DFT results

Within r2SCAN+rVV10, amorphous Si74Al26 oxynitride with 8% N (remark: a learned potential made the glass) is found to have an electronic dielectric constant of 2.35 and a static dielectric constant of 4.87. Within r2SCAN+rVV10, Sr₂Pd₃Bi₂ (C2/m) is found to have a total DOS at the Fermi energy calculated with SOC of 0.46 per eV per atom. VRhPt₂ (Ama2) was studied in r2SCAN, where its saturation magnetic polarisation Js equals 0.033 T and its spin polarization of the density of states at the Fermi level equals 50 %. boron nitride (BN) (F4̄3m) (+2.25% shear strain between [110] and [001]) was studied in r2SCAN (remark: without LO-TO splitting), where its highest Γ-point phonon frequency equals 1073 cm^-1. In the lab, unstrained BN (F-43m) shows a highest zone-centre phonon of 1054 cm⁻¹. Ca₂La₃Sn₄ (P2₁/c) was studied in r2SCAN, where its ρλ along the worst axis equals 126 ×10⁻¹⁶ Ω m² and its transport spin polarization equals 74 %. Within r2SCAN+rVV10, molybdic oxide-II (at 300 K) is found to have a phonon frequency below which 50% of the heat is carried of 86 cm^-1 and a phonon frequency below which 90% of the heat is carried of 392 cm^-1. Within r2SCAN, RhAuSb4 (P21/c) is found to have a rhodium 4d occupation number per atom of 8.4, an occupied Rh 4d band center relative to the Fermi level of -2.74 eV, a gold 5d occupation number per atom of 9.5, an occupied Au 5d band center relative to the Fermi level of -5.38 eV, an antimony 5s occupation number per atom of 1.7 and an occupied Sb 5s band center relative to the Fermi level of -9.31 eV. Within r2SCAN+rVV10, BaIrBi₃ (Pmn2₁) is found to have a formation energy from the elements of -0.40 eV atom⁻¹. Within HSE06, Ba(N₃)Cl (011) (P2₁/m) (top layer 3 N, then Cl, from the bulk band edges) is found to have an E_vac − E_CBM of 1.91 eV. Within r2SCAN+rVV10 with HSE06 band edges, Fm-3m Pt(111) on Cmce KO(111) (remark: this method failed a lab check: a barrier's change between two metals on one substrate) is found to have a Schottky barrier height for electrons of 3.31 eV and a Schottky barrier height for holes of 0.931 eV. Within r2SCAN+rVV10, Co substituting for Cr in Cr4Fe5 (I4/mmm) (1 in 12) (remark: doubtful) is found to have a density of states N(E) averaged over approximately EF ± 0.4 eV of 0.596 states/eV per atom, an electron spin polarization in an energy window around EF of -0.43 %, a net magnetic moment of the simulation cell (spin only) of 37.2 μB and a largest single-site spin moment (m_max) of 2.765 μB. Within r2SCAN, CaY₂Mg (P4/mmm) is found to have an absorption cross section per unit volume of a small sphere in water from 400 to 700 nm of 32 μm²/μm³ and an absorption cross section per unit volume of a small sphere in water from 700 to 1350 nm of 6.3 μm²/μm³.